Simulation summary

crystal	space group	system	measured	theory	remark	result
TlZnF6	#148	-	-	r2SCAN meta-GGA	-	net magnetization 0.11 T; electron spin polarisation at ε_F -100 %
Cu2CdGeTe2S2	C2	Ni on Cu's site	-	r2SCAN with HSE06 band edges	-	full width at half maximum of the emission band at 300 K for hole capture at charge 0 0.19 eV
PrH2Cl	R-3m	-	-	r2SCAN+rVV10 shifted to the HSE06 gap	4f levels left out	calculated absorption onset energy minus bandgap 0.10 eV; direct optical absorption onset E_onset at 10 μm⁻¹ 2.77 eV; absorption coefficient at 589 nm from direct transitions 0.00 per μm; ideal solar cell efficiency η (thickness L = 0.5 μm, direct absorption) 8.1 %
Ca2MnIr3	R-3m	(0001) surface, ending in half a plane of Mn over Ca	-	r2SCAN meta-GGA	-	outward relaxation of surface Mn atoms relative to the slab center -0.12 Å
BiCuIrO6	Pc	-	-	HSE06 hybrid DFT	-	max abs(m) in Ir atomic spheres 0.83 μB; max abs(m) in Cu atomic spheres 0.79 μB; max abs(m) in O atomic spheres 0.20 μB
La2FeSn4	#38	-	-	r2SCAN meta-GGA	-	formation enthalpy -0.57 eV/atom
Ge3Sn	#164	-	-	DFT (PBEsol)	metallic, and in good metals electrons carry most of the heat; the lattice part leaves out scattering by electrons, so may be too high	lowest optical-branch frequency at the BZ center (negative for an imaginary mode) 35.76 cm-1; orientation-averaged phonon thermal conductivity at 300 K 18.00 W/mK; 300 K lattice thermal conductivity (LTC) transverse to the c axis 20.06 W/mK; lattice thermal conductivity κ_L along c at 300 K 13.87 W/mK; lattice thermal conductivity (κ_xx + κ_yy + κ_zz)/3 at 300 K with one isotope per element 19.47 W/mK
hexagonal TaSi2	-	-	volume 14.47 Å³/atom (diffraction)	SevenNet-0 (machine-learned potential)	-	V/N 14.7 Å³ per atom
LiUNbO6	#14	evaluated at temperature T = 300 K	-	r2SCAN meta-GGA	-	lattice contribution to the thermal conductivity parallel to a 2.0 W/mK; κ_ph ∥ b 3.9 W/mK; lattice thermal conductivity along [001] 4.2 W/mK
VCr3Si	#160	temperature: 300	-	Boltzmann equation in r2SCAN	-	mean relative phonon linewidth at 300 K (BTE, r2SCAN) 0.10 %; relative coherence contribution to the lattice thermal conductivity at 300 K (BTE, r2SCAN) 0.00 %
Hg3SeS2	#9	-	-	HSE06 hybrid DFT	-	calculated band-gap energy 0.17 eV
SrNbO3	#167	-	-	r2SCAN meta-GGA	-	Sr 4d partial density of states at the Fermi level per eV per Sr atom 0.043; Nb 4d partial density of states at the Fermi level per eV per Nb atom 1.01; O 2p partial density of states at the Fermi level per eV per O atom 0.056